First-principles data

* Cd5STe4 (I-4m2): r2SCAN+SOC (remark: doubtful: it includes the strain energy of another functional's geometry) formation energy -0.59 eV/atom
* Al$_5$Si (Cmmm): r2SCAN superconducting gap 0.66 meV, gap spread 47 %, London penetration depth 23 nm, coherence length 270 nm, Sommerfeld coefficient with phonon enhancement 8.7 mJ/(K² mol of formula units), states of both spins at Fermi level 0.38 per eV per atom
* CdCN$_2$ (R-3m): vdW-DF2 volume 14.4 Å³/atom; vs experiment: volume 13.10 Å³/atom (diffraction)
* KCu$_4$AsS$_4$ (P2$_1$), V$_{As}$ center: r2SCAN with HSE06 band edges (remark: further charges may be stable) unpaired electrons (charge +1) 0.00, unpaired electrons (charge -2) 1, unpaired electrons (charge -3) 0.00
* LiTi$_3$Se$_6$ (P-3m1): HSE06 calculated band gap 0.00 eV
* K4W2O6S2·3H2O (C2/c): r2SCAN formation energy -1.68 eV/atom
* Mg$_2$Ta$_2$O$_7$ (Fd-3m): MS1 mean electron effective mass 0.52 m_e
* RbCu(SeO$_4$)$_2$ (C2/m): r2SCAN shifted to the HSE06 gap calculated onset above band gap 0.26 eV, onset of direct absorption at 10 per μm 2.48 eV, direct absorption at 589 nm 0.00 per μm, efficiency of an ideal solar cell 0.5 μm thick by direct absorption 13.9 %
* gamma-TeO$_2$, Fe$_{Te}$ center: r2SCAN with HSE06 band edges unpaired electrons (charge +2) 2, unpaired electrons (charge +1) 3, unpaired electrons (charge 0) 4, unpaired electrons (charge -1) 5, unpaired electrons (charge -2) 4, unpaired electrons (charge -4) 4
* Ta6WFe (I4/mmm): r2SCAN elastic constant (C11) 319 GPa, elastic constant (C12) 159 GPa, elastic constant (C13) 163 GPa, elastic constant (C33) 283 GPa, elastic constant (C44) 89.5 GPa, elastic constant (C66) 75.9 GPa
* Sr2CrOsO6 (R-3), at 600 K: r2SCAN+U cubic forces at classical thermal displacements percent of harmonic 21, four phonon percent of heat carrying phonons scattering 28, tunnelling percent of conductivity 30
* In$_4$BiSb$_3$ (P-43m): HSE06 (remark: doubtful: it includes the strain energy of another functional's geometry) energy of mixing from InSb and InBi in the F-43m structure 3.862 meV/atom
* TeOF2 (Pnna): r2SCAN+rVV10 energy above hull 115 meV/atom, cohesive energy 3.53 eV/atom, density 4.42 g/cm³, formation energy with spin-orbit coupling -1.735 eV/atom
* CaAg$_2$S$_2$ (P-3m1): r2SCAN density 5.13 g/cm³, energy above competing phases 21 meV/atom, cohesive energy 3.78 eV/atom
* P63/mmc Os(10-10) on I41/amd NbBO4(100), fit 2: r2SCAN+rVV10 shortest distance across 1.95 Å, interface dipole -0.333 eV
* Pd4Pt4Bi (I4/mmm): r2SCAN states at the Fermi level 0.95 per eV per atom
* cubic InSb(110) grown on tetragonal HgCdTe$_2$(112) [zincblende (110)], fit 3: HSE06 (remark: not checked against measurements) valence offset (film less substrate) 0.40 eV, conduction offset (film less substrate) 0.03 eV
* Ta$_2$Si (103) surface (I4/mcm): r2SCAN surface energy 2.88 J/m2
* Y$_2$Os$_2$Ge$_2$B (C2/m): r2SCAN interband ε2 (3 eV) 14, interband ε2 (5 eV) 9.8
* CsMnI$_3$ (11-20) surface (P6$_3$/mmc), top layer half a layer of I, then CsMnI: r2SCAN+U+rVV10 filled surface states above valence top 0.19 eV, tensile surface stress averaged over directions -0.1 N/m
* tetragonal CHN (I4mm), at 0.5 GPa: rVV10 (remark: without LO-TO splitting) highest zone-center phonon frequency 3135 cm-1
* Zr$_2$NbPt (P4/mmm): r2SCAN interband ε2 (3 eV) 12, interband ε2 (5 eV) 13
* Pd$_8$Si$_2$Te (C2/m): r2SCAN elastic constant (C46) 2.6 GPa
* WNiP2 (P63/mmc): r2SCAN (remark: without LO-TO splitting) highest zone-center phonon frequency 385 cm-1
* moissanite-6H (SiC): evGW0 from r2SCAN least direct gap by evGW0 4.58 eV; vs experiment: SiC (cubic, F-43m): smallest direct gap 6.0 eV (300 K)
* GeSiAsP (P3m1): r2SCAN+rVV10 energy above hull 53 meV/atom, cohesive energy 3.93 eV/atom, density 3.83 g/cm³
* GaAl$_2$P$_3$ (P3m1): rSCAN volume 20.5 Å³/atom
* TiO$_2$ glass, Cl$_{i}$ center, mean over sites: HSE06 (remark: this method failed its lab check; a learned potential made the glass) transition level above valence band (+1/0) 2.60 eV, transition level below conduction band (+1/0) 1.64 eV, transition level above valence band (0/-1) 1.35 eV, transition level below conduction band (0/-1) 2.89 eV, transition level above valence band (+1/-1) 1.98 eV, transition level below conduction band (+1/-1) 2.26 eV
* W$_3$MoS$_5$Se$_3$ (P3m1), -0.8% uniaxial strain along [11-20]: r2SCAN+D3(BJ) mean transverse strain 0.146 %
* H-type La2Si2O7 (P-1): HSE06 electronic permittivity 3.24, lowest optical vibration at Γ 47 cm⁻¹, highest vibration at Γ, with the longitudinal shift 1068 cm⁻¹
* CsNa2NpO5 (Immm): r2SCAN + SOC valence spin splitting 0.00 meV, valence spin splitting coefficient α 0.00 eV Å, conduction spin splitting 0.00 meV, conduction spin splitting coefficient α 0.00 eV Å
* CuAu-ordered Ga$_{0.5}$Al$_{0.5}$N, Al$_{i}$ center, in the growth that favours it most: r2SCAN with HSE06 band edges (remark: further charges may be stable) formation energy with Fermi level in mid gap 5.58 eV